DFT results

formula & symmetry & system & functional & volume per atom [Å3/atom] & measured \\
\hline
farringtonite Mg3(PO4)2 & P21/c & - & r2SCAN meta-GGA & 12.1 & volume = 10.99 Å³/atom (diffraction) \\
hexagonal ZrO & P-62m & +0.5% biaxial strain in the (0001) plane & BLYP & 13.7 & unstrained ZrO (Fm-3m): volume = 12.33 Å³/atom (diffraction) \\
C₁₄H₁₃NO₇ & P2₁ & - & r²SCAN+rVV10 & 9.3 & - \\
Cu₉Al₃Si & P4̄3m & - & r2SCAN meta-GGA & 12.3 & - \\
RbLaCo₂Cl₈ & R3̄ & - & r²SCAN+U+rVV10 & 27.5 & - \\
Cd₃Te₂Se & Cc & - & r²SCAN+rVV10 & 32.4 & - \\
ScIrGa2 & Cmcm & +1.5% uniaxial strain along [010] & HSE06 hybrid DFT & 16.9 & - \\
Hf₂SSe₂Te & P3m1 & - & r²SCAN+rVV10 & 25.8 & - \\